Computed values

## Pb2HgS2Cl2 (space group C2/m), +2% biaxial strain in the (001) plane
r2SCAN meta-GGA results
mh* (harmonic average over directions): 1.971 m0
energy difference ΔE with respect to the unstrained lattice: 4.259 meV/atom
mean in-plane stress (negative in compression): 1.198 GPa

## Sr2FeAsO6 (space group I4/m), FM state
r2SCAN meta-GGA results
remark: doubtful
mh* (harmonic average over directions): 0.721 m0

## BrI (space group Cmcm), (001)-plane biaxial strain: -1%
optPBE-vdW results
remark: doubtful: it relaxed to a cell whose proportions differ from the given one's by over 8%
mh* (harmonic average over directions): 1.583 m0
energy difference ΔE with respect to the unstrained lattice: 0.482 meV/atom
mean in-plane stress (negative in compression): -0.109 GPa

## Li4CuNCl2 (space group Immm)
r2SCAN meta-GGA results
mh* (harmonic average over directions): 1.068 m0
maximum zone-centre phonon frequency ω_max of the modelled cell: 799.8 cm^-1

## cubic caesium silver bismuth bromide, P = 4.5 GPa
GGA-PBEsol results
mh* (harmonic average over directions): 0.277 m0

## ordered PbS0.25Se0.5Te0.25 (space group C2/m), (001)-plane biaxial strain: +1.5%, cell clamped out of plane
rev-vdW-DF2 results
remark: doubtful
mh* (harmonic average over directions): 0.134 m0

## ordered Mo0.25W0.75Te2 (space group Imm2), (010)-plane biaxial strain: -2%
LAK results
remark: doubtful
mh* (harmonic average over directions): 0.520 m0

## NaAlSnTe4 (space group I-4)
DFT-LDA results
remark: doubtful
mh* (harmonic average over directions): 0.963 m0

## Be4Te3O (space group P-43m)
rMGGAC results
mh* (harmonic average over directions): 0.380 m0

## ordered PbZr0.5Ti0.5O3 (space group Cm)
DFT-LDA results
mh* (harmonic average over directions): 0.565 m0

## PbSiTeO6 (space group P312)
mBJ results
mh* (harmonic average over directions): 0.712 m0

## K2InLiTeSe (space group I212121)
BEEF-vdW results
remark: doubtful
mh* (harmonic average over directions): 3.469 m0

## NaYSSe (space group R3m)
TASK results
mh* (harmonic average over directions): 0.654 m0

## NaGaGeSe3S (space group P1)
r2SCAN meta-GGA results
mh* (harmonic average over directions): 0.779 m0
maximum zone-centre phonon frequency ω_max of the modelled cell: 374.1 cm^-1
enthalpy of mixing ΔH_mix from the I-4 end members NaGaGeS4 and NaGaGeSe4: 0.157 meV/atom

## Mg3Hg2Se5 (space group I-4m2)
r2SCAN meta-GGA results
mh* (harmonic average over directions): 0.400 m0

## orthorhombic caesium lead bromide (space group Pnma), (010)-plane biaxial strain: -1.5%
GGA-PBEsol results
mh* (harmonic average over directions): 1.309 m0
energy difference ΔE with respect to the unstrained lattice: 1.299 meV/atom
mean in-plane stress (negative in compression): -0.356 GPa
experimental value: unstrained CsPbBr3 (Pnma): hole mass = 0.24 m_e (single crystal, angle-resolved photoelectron spectroscopy)